SrGe3Se4 (R3m, no. 160) was studied in B3LYP (remark: without LO-TO splitting), where its top optical phonon equals 200 cm⁻¹. Y2SiMoO8 (I-4, no. 82) ((001) biaxial strain, ε = +1.2%) was studied in r2SCAN+D3(BJ)-ATM (remark: without LO-TO splitting), where its top optical phonon equals 889 cm⁻¹. LaMnTiSi2 (I-4m2, no. 119) was studied in MACE-MPA-0 (machine-learned potential) (remark: without LO-TO splitting), where its top optical phonon equals 306 cm⁻¹. ZrPd2O6 (P-31m) (-1% uniaxial strain along [1-100]) was studied in DFT-r2SCAN (remark: without LO-TO splitting), where its top optical phonon equals 731 cm⁻¹. Cu2ScF8 (C2/m, no. 12) was studied in DFT-r2SCAN (remark: has imaginary modes; without LO-TO splitting), where its top optical phonon equals 613 cm⁻¹. mercury(II) bromide iodide (Cmc21, no. 36) was studied in r2SCAN+rVV10 (remark: without LO-TO splitting), where its top optical phonon equals 220 cm⁻¹. Experimentally, HgIBr (alloy, Cmc21) has a highest zone-centre phonon of 226 cm⁻¹ (Raman spectroscopy). KPbIrH6 (F-43m, no. 216) was studied in SevenNet-0 (machine-learned potential) (remark: without LO-TO splitting), where its top optical phonon equals 1979 cm⁻¹. Within DFT-r2SCAN, Ba2Sr(BO3)2 (C2/m, no. 12) (remark: without LO-TO splitting) is found to have a top optical phonon of 1230 cm⁻¹. Within PET-OMAD-S (machine-learned potential), Mg4VSbAs6 (Cm, no. 8) (at the lattice parameters of Mg4VPAs6) (remark: without LO-TO splitting) is found to have a top optical phonon of 373 cm⁻¹. Within DFT-PBEsol, VMn3 (Pm-3m, no. 221) (remark: without LO-TO splitting) is found to have a top optical phonon of 375 cm⁻¹. Ni2Au2Sn3 (Amm2, no. 38) was studied in DFT-HSE06 (remark: without LO-TO splitting), where its top optical phonon equals 204 cm⁻¹. Within DFT-r2SCAN, Cs2BaCd2Se4 (C2/m, no. 12) (+3.6% [100] uniaxial strain, lateral dimensions fixed) (remark: without LO-TO splitting) is found to have a top optical phonon of 189 cm⁻¹. Within DFT-r2SCAN, kesterite CZTSe (I-4, no. 82) (under +3% shear between [110] and [001]) (remark: without LO-TO splitting) is found to have a top optical phonon of 226 cm⁻¹. In experiments on unstrained Cu2ZnSnSe4 (I-4), the highest zone-centre phonon is 236 cm⁻¹ (powder, Raman). TbZnSn2 (P4/nmm) was studied in DFT-r2SCAN (remark: without LO-TO splitting), where its top optical phonon equals 169 cm⁻¹. Within DFT-PBEsol, BaSr2Zn3O6 (C2, no. 5) (at 4.5 gigapascals) (remark: without LO-TO splitting) is found to have a top optical phonon of 665 cm⁻¹. Within DFT-r2SCAN, Ca3TaO6 (R-3, no. 148) (remark: has imaginary modes; without LO-TO splitting) is found to have a top optical phonon of 742 cm⁻¹. Within AM05, Ag4HF3 (Pm-3m, no. 221) (remark: without LO-TO splitting) is found to have a top optical phonon of 267 cm⁻¹. Within DFT-r2SCAN, Ag2InBSe4 (I-4) (remark: without LO-TO splitting) is found to have a top optical phonon of 530 cm⁻¹. CuNb2O6 (P-1) was studied in DFT-r2SCAN (remark: without LO-TO splitting), where its top optical phonon equals 865 cm⁻¹. Within PET-OMat-S (machine-learned potential), TaIrRhZn (I-4m2, no. 119) (+0.75% uniaxial strain parallel to [001]) (remark: without LO-TO splitting) is found to have a top optical phonon of 193 cm⁻¹. Within SevenNet-l3i5 (machine-learned potential), Nb4VCu5 (P4/mmm, no. 123) (remark: without LO-TO splitting) is found to have a top optical phonon of 222 cm⁻¹. Within N12, α-yttrium dicarbide (+1% uniaxial strain parallel to [110]) (remark: without LO-TO splitting) is found to have a top optical phonon of 1715 cm⁻¹. MgCd2SeTe2 (Cm, no. 8) (at 4 gigapascals) was studied in DFT-PBEsol (remark: without LO-TO splitting), where its top optical phonon equals 318 cm⁻¹. La3PS2 (Immm, no. 71) (at the lattice parameters of Y3PS2) was studied in DFT-r2SCAN (remark: without LO-TO splitting), where its top optical phonon equals 340 cm⁻¹. Within r2SCAN+U+rVV10, Cs3Ti2Br9 (Cmc21, no. 36) (remark: without LO-TO splitting) is found to have a top optical phonon of 290 cm⁻¹. Within DFT-r2SCAN, SrCaGa2N2 (P4mm, no. 99) (remark: without LO-TO splitting) is found to have a top optical phonon of 716 cm⁻¹. Within DFT-HSE06, Ta3CrMo2 (P4/mmm, no. 123) (remark: without LO-TO splitting) is found to have a top optical phonon of 279 cm⁻¹. Within PBEsol, harmonic, on the crystal relaxed again in that, monoclinic dicopper tin trisulfide (remark: without LO-TO splitting) is found to have a top optical phonon of 347 cm⁻¹. Within DFT-r2SCAN, Sc4Se3STe2 (C2, no. 5) ((010) plane strained biaxially by +2%, remaining dimensions unchanged) (remark: without LO-TO splitting) is found to have a top optical phonon of 282 cm⁻¹. Within DFT-PBEsol, HfCuPd3Zn (R3m, no. 160) (at the lattice parameters of HfMn3CuZn) (remark: without LO-TO splitting) is found to have a top optical phonon of 545 cm⁻¹. TlCoF5 (C2/c, no. 15) was studied in r2SCAN+U (remark: has imaginary modes; without LO-TO splitting), where its top optical phonon equals 545 cm⁻¹. Within DFT-r2SCAN, TlSbF6 (R-3m) (+4.5% shear strain between [1-100] and [11-20]) (remark: without LO-TO splitting) is found to have a top optical phonon of 633 cm⁻¹.